Computed values

1. Ge$_2$MgO$_6$Pb [C2/c]: r2SCAN volume 12.8 Å3/atom
2. rocksalt CZr [Fm$\bar{3}$m], -1.5% biaxial strain in the (001) plane: PET-OMAD-S (machine-learned potential) volume 12.4 Å3/atom [measured: unstrained CZr (Fm-3m): volume = 12.98 Å³/atom (298 K, diffraction)]
3. Re2Te3S [P-1]: r²SCAN+rVV10 volume 24.0 Å3/atom
4. NbO$_6$OsRb$_2$ [P6$_3$mc]: r2SCAN volume 14.5 Å3/atom